Computed values

| formula | space group | system | theory | remark | calculated bandgap energy [eV] | experiment |
|---|---|---|---|---|---|---|
| hexagonal Ni$_{2}$TeY$_{2}$ | P$\bar{6}$m2 | - | HSE06 | - | 0.00 | - |
| orthorhombic GdTe$_{3}$ | Cmcm | - | HSE06 | - | 0.00 | - |
| rhombohedral CuF$_{6}$Rb | R$\bar{3}$m | - | HSE06 | - | 2.54 | - |
| hexagonal UV$_{2}$ | P6/mmm | - | HISS | - | 0.00 | - |
| monoclinic Al$_{2}$Sr$_{8}$Zn | C2/m | - | r2SCAN | - | 0.00 | - |
| orthorhombic O$_{4}$Sn$_{3}$Zn | Amm2 | biaxially strained by -1% in the (001) plane | r²SCAN0 | - | 2.14 | - |
| HoPaN2Se | I4mm | - | r2SCAN | 4f levels left out | 1.92 | - |
| In3GaTe4 | P3m1 | - | HSE06 | - | 0.71 | - |
| AuInCr4S8 | F-43m | - | HSE06 | - | 0.95 | - |
| GaVO4 | C2221 | - | r²SCAN+U | - | 3.65 | - |
| MgCd2Zn2S5 | R3m | - | PBEsol | - | 1.55 | - |
| tetragonal BeO | P4$_{2}$/mnm | +1% strain applied along the [001] axis | r²SCAN0 | - | 10.29 | unstrained BeO (wurtzite, P63mc): band gap = 10.6 eV |
| LiAgPd2F8 | Cmmm | - | HSE06 | - | 1.18 | - |
| Hf2FeNi9 | P4/mmm | - | r2SCAN | - | 0.00 | - |
| orthorhombic Ag$_{2}$Cs$_{2}$NiPdSe$_{4}$ | Pmm2 | - | CAM-B3LYP | - | 2.86 | - |
| tetragonal FeNb$_{2}$NiSn$_{2}$ | I$\bar{4}$2d | - | PBEsol | - | 0.47 | - |